Calculated properties

Q: What does HSE06 give for Al4 S7 Sr1 (C2/c) (+2% uniaxial strain along [010])?
A: The computed smallest direct gap is 3.795 eV.

Q: What does r2SCAN+rVV10 give for Ga1 I2 In1 (R3̄m)?
A: The energy above hull is 106 meV/atom, the cohesive energy is 2.51 eV/atom, the density is 4.87 g/cm³ and the formation energy with spin-orbit coupling is -0.349 eV/atom.

Q: What does PBEsol give for Ir1 Ti5 (Cmmm)?
A: The lowest optical phonon at the zone centre (negative if imaginary) is 99.42 cm⁻¹.

Task: estimate the LDA result for Bi2 Nb2 O9 Sr1 (Cmc2₁) (remark: the highest of several in any direction).
Answer: LO phonon at Γ 890 cm⁻¹

Task: estimate the r2SCAN + spin-orbit coupling result for electrons in As1 P1 Sn1 Zn1 (Cc) (remark: The undoped crystal's own electrons and holes change the coefficient by 10 μV/K or more up to 10¹⁸ per cm³ at 900 K, and the second set's often at heavier doping and lower temperature too. Those values hang on the gap, and on giving electrons and holes the same relaxation time. r2SCAN usually makes a gap too narrow. HSE06 gives these bands a gap of 1.14 eV).
Answer: Seebeck coefficient at 600 K (doping 1e+18 per cm³) -257 μV/K, Seebeck coefficient at 600 K (doping 1e+19 per cm³) -130 μV/K and Seebeck coefficient at 600 K (doping 1e+20 per cm³) -136 μV/K

Q: What does PBEsol give for Cl substituting for S in CsCu3S2 (P-3m1) (1 in 12)?
A: The net spin moment of the cell is 1 μB and the largest spin moment on one atom is 0.119 μB.

Task: estimate the r²SCAN result for Al1 Y1 Zn2 (Cmcm).
Answer: formation energy -0.40 eV/atom

Task: estimate the PBEsol+DMFT result for Mn4TaNbO9 (P3c1) (on the lattice of Mg4TaNbO9).
Answer: largest lasting moment of a d shell in the paramagnet 4.789 μB and largest instantaneous moment of a d shell 4.811 μB

Q: What does r2SCAN+rVV10 with HSE06 band edges give for Mo-site Ta (TaMo) in 3R-MoSe₂ (in the growth that favours it most)?
A: The formation energy with Fermi level in mid gap is -0.42 eV.

Task: estimate the r²SCAN result for YMg2Zn2 (I4/mmm).
Answer: reflectance (450 nm) 51 %, reflectance (550 nm) 64 %, reflectance (633 nm) 69 % and reflectance (650 nm) 69 %

Task: estimate the r2SCAN+rVV10 result for Ge1 Se5 Sn4 (I4).
Answer: field gradient Vzz (Sn) -1.46 ×10²¹ V/m², field gradient's asymmetry (Sn) 0.23, field gradient Vzz (Ge) -3.98 ×10²¹ V/m², field gradient's asymmetry (Ge) 0.00, quadrupole coupling size (Ge) 18.9 MHz and highest NQR line (Ge) 3.14 MHz

Q: What does HSE06 give for CdZnTe₂(100) (P4̄m2) [zincblende (110)] covered by AgInTe₂(110) (I4̄2d) (remark: not checked against measurements)?
A: The valence offset (film less substrate) is 0.20 eV and the conduction offset (film less substrate) is -0.53 eV.

Q: What does r2SCAN+rVV10 give for Ti₂AlN(0001) (P6₃/mmc) grown on BeO(101̄0) (P6₃mc) (remark: this method failed a lab check: work of separation)?
A: The work of separation is 1.68 J/m².

Q: What does MACE-MPA-0 (machine-learned potential) give for neutral P on the Rh site (PRh) in Ca1 Co1 P2 Rh1 (I4̄m2) (25-atom cell, from the pure elements)?
A: The formation energy is 2.75 eV.

Task: estimate the r2SCAN+U result for Mo1 O6 Sr2 Tb1 (C2/m).
Answer: free energy of adsorbed OH -0.35 eV, overpotential of oxygen evolution 1.80 V, free energy of the step from OH to O 0.46 eV and distance from 1.6 eV of the free energy of the step from OH to O 1.14 eV

Task: estimate the r2SCAN with HSE06 band edges result for O-site N (NO) in Ge1 O3 Sr1 (P1̄) (site 2i at 0.31 0.63 0.67).
Answer: unpaired electrons (charge +3) 2, unpaired electrons (charge +1) 0.00, unpaired electrons (charge 0) 1 and unpaired electrons (charge -1) 0.00

Q: What does SevenNet-l3i5 (machine-learned potential) give for purple gold (AuAl₂) (-1.2% biaxial strain in the (001) plane)?
A: The lowest optical phonon at the zone centre (negative if imaginary) is 194.2 cm⁻¹.

Q: What does r²SCAN give for the (-211) surface of Ge3Si13 (P1) (ending in GeSi7 over Ge2Si6 and, on the other side, ending in Ge2Si6 over GeSi7)?
A: The mean surface energy is 1.58 J/m² and the mean tensile surface stress averaged over directions is 0.4 N/m.

Q: What does r2SCAN+U+rVV10 give for Cs1 Fe1 I4 Rb1 (P1̄)?
A: The computed band gap is 2.65 eV.

Q: What does r²SCAN give for Br1 Ca2 N2 (C2/c)?
A: The nearest neighbours (N–N) is 1.32 Å, the nearest neighbours (Ca–N) is 2.23 Å and the nearest neighbours (Ca–Br) is 3.02 Å.

Task: estimate the r²SCAN result for B2 Ba1 Ga2 O7 (Cmcm).
Answer: volume 12.4 Å³/atom
In experiments on B2 Ba1 Ga2 O7 (Cmcm), the volume is 12.36 Å³/atom (diffraction).

Q: What does HSE06 give for BiMnO2Cl (P21/m)?
A: The computed band gap is 3.83 eV.

Q: What does r2SCAN+rVV10 with HSE06 band edges give for Pr on Cd's site in Ag2CdGeTe3Se (Cm) (remark: 4f levels left out)?
A: The transition level above valence band (+1/0) is 0.63 eV and the transition level below conduction band (+1/0) is 0.01 eV.

Task: estimate the PET-OMat-S (machine-learned potential) result for As1 Ba1 Hf1 O8 P1 (Cm) (+1.6% biaxial strain in the (100) plane).
Answer: volume 16.3 Å³/atom

Q: What does HSE06 give for Ag2 Hg1 Se2 Si1 Te2 (Cm) (Cm order with 50% unlike pairs)?
A: The computed band gap is 0.50 eV.

Task: estimate the r²SCAN result for monoclinic NbO(PO₄) (P2₁/c).
Answer: energy above hull 0.0 meV/atom, cohesive energy 6.13 eV/atom and density 3.39 g/cm³

Q: What does r²SCAN give for a defect pair of Ga-site Sc and an interstitial F atom (Sc_Ga–Fᵢ) in Ga1 N1 (remark: Sc_Ga–F_i(+1) can rearrange into a lower defect; Sc_Ga–F_i can rearrange into a lower defect; the host may rearrange around Sc_Ga–F_i(+1); F_i can rearrange into a lower defect)?
A: The binding energy (positive if they attract) (Sc_Ga(0) + F_i(+1) → Sc_Ga–F_i(+1)) is 0.46 eV.

Task: estimate the HSE06 + spin-orbit coupling result for Al1 Ga1 Te3 (Cc).
Answer: undoped conductivity over relaxation time (best conducting, 600 K) 4.5e-05 ×10¹⁸ per Ω m s, undoped conductivity over relaxation time (best conducting, 900 K) 0.0046 ×10¹⁸ per Ω m s, undoped conductivity over relaxation time (second, 600 K) 2.3e-05 ×10¹⁸ per Ω m s, undoped conductivity over relaxation time (second, 900 K) 0.0025 ×10¹⁸ per Ω m s, undoped conductivity over relaxation time (third, 600 K) 1.9e-05 ×10¹⁸ per Ω m s and undoped conductivity over relaxation time (third, 900 K) 0.0019 ×10¹⁸ per Ω m s

Q: What does r2SCAN+rVV10 give for the Ga1 I3 In1 (110) surface (P2₁/c)?
A: The surface ionization energy is 5.81 eV.

Q: What does HSE06 give for Cd2 S2 Te3 Zn3 (Cm)?
A: The highest zone-centre vibration of the computed cell is 293.1 cm⁻¹ and the energy of mixing from Cd5S2Te3 and Zn5S2Te3 in the Imm2 structure is 4.179 meV/atom.

Q: What does r2SCAN+rVV10 give for orthorhombic PdS2 (Pbca)?
A: The highest mode slope is 3.1 cm-1/GPa, the highest mode Gruneisen parameter is 0.23, the least Gruneisen parameter of modes from 50 cm-1 is -1.1 and the bulk modulus is 35 GPa.

Task: estimate the r²SCAN result for S3 Sr1 (Aea2).
Answer: formation energy -1.20 eV/atom